Q: What does WC give for the Mn-Fe-Sn compound MnFeSn2 (Fm-3m)?
A: The magnetic moment per atom is 1.06 μB per atom.

Q: What does r2SCAN+U give for AgCuPd2F8 (silver copper palladium fluoride) (C2/m)?
A: The magnetic moment per atom is 0.00 μB per atom.

Task: estimate the r2SCAN+D3 result for spinel MgCr2O4 (remark: in its own antiferromagnetic order).
Answer: magnetic moment per atom 0.00 μB per atom

Q: What does r2SCAN give for La6MoO12 (lanthanum molybdenum oxide) (R-3)?
A: The magnetic moment per atom is 0.00 μB per atom.

Task: estimate the r2SCAN result for the Mn-Ni-Zn compound MnNi3Zn2 (P-3m1).
Answer: magnetic moment per atom 0.87 μB per atom

Q: What does PBEsol give for Mn2CoSn (F-43m) (+2.4% uniaxial strain along [111], other dimensions held) (remark: doubtful)?
A: The magnetic moment per atom is 0.75 μB per atom.
In experiments on unstrained Mn2CoSn (F-43m), the saturation moment per atom is 0.745 μB (polycrystal, 5 K, SQUID).

Q: What does r2SCAN give for the Ni-Pd-Ag compound Ni2Pd9Ag (P4/mmm)?
A: The magnetic moment per atom is 0.39 μB per atom.

Q: What does r2SCAN+rVV10 give for Sc5As4Te (Immm)?
A: The magnetic moment per atom is 0.00 μB per atom.

Q: What does PBEsol give for Cu2GaMnSe4 (Fmm2)?
A: The magnetic moment per atom is 0.50 μB per atom.

Task: estimate the B3LYP result for Cu12Sb4S13 (I-43m).
Answer: magnetic moment per atom 0.07 μB per atom

Task: estimate the HSE06 result for Nb2WVS8 (niobium tungsten vanadium sulfide) (Cmmm).
Answer: magnetic moment per atom 0.12 μB per atom

Q: What does r2SCAN give for the Sm-Re-Co compound SmReCo (Cmcm) (remark: 4f moments left out; the magnetic order is undecided)?
A: The magnetic moment per atom is 0.27 μB per atom.